Computed values

With HSE06, we obtain for HfP2S6 in Fdd2 a calculated band gap of 3.24 eV.

Calculations on W2MoTe6 in P-62m with HSE06 yield a calculated band gap of 1.39 eV.

Calculations on Mg3V5O8 in C222 with r²SCAN+U yield a calculated band gap of 1.90 eV.

Calculations on AlB2P3 in P3m1 with HSE06@PBE yield a calculated band gap of 0.92 eV.

With r²SCAN, we obtain for Sr5Si3 in I4/mcm a calculated band gap of 0.00 eV.

With PBEsol, we obtain for fluorite-type AuIn2 (at 2 GPa) a calculated band gap of 0.00 eV. Measurements on AuIn2 (Fm-3m) at ambient pressure find a band gap of 0 eV (a metal, no gap).

With AM05, we obtain for ScInN2 in P4/nmm a calculated band gap of 0.45 eV.

With r²SCAN, we obtain for rock-salt CaSe in Fm-3m a calculated band gap of 2.54 eV. Experiment gives it a band gap of 3.85 eV (NaCl type, single crystal, 2 K, indirect, X conduction band to Γ valence band).

Calculations on HfSiC2 in P3m1 (-0.8% equibiaxial strain in (0001)) with HSE06@PBE yield a calculated band gap of 1.77 eV.

Calculations on half-Heusler LiMgSb in F-43m with HSE06 yield a calculated band gap of 1.45 eV.

With GW (G₀W₀@r²SCAN), we obtain for zinc-blende ZnSe (start: r²SCAN) a calculated band gap of 2.84 eV. Experiment gives it a band gap of 2.67 eV (300 K, direct).

Calculations on BaBiCuS3 in Cmcm with HSE06 yield a calculated band gap of 2.24 eV.

With r²SCAN, we obtain for beryllium aluminium silicate (Be3Al2Si6O18) in P6/mcc a calculated band gap of 6.14 eV. When it is measured, the band gap is 8.9 eV (single crystal, 300 K, estimate from VUV reflection and luminescence excitation spectra).

With HSE06, we obtain for rock-salt magnesium monosulfide in Fm-3m a calculated band gap of 3.80 eV.

With GW (G₀W₀@HSE06), we obtain for MgZnTeSe in R3m a calculated band gap of 3.21 eV.

Calculations on ScAu4 in C2/c with r²SCAN yield a calculated band gap of 0.00 eV.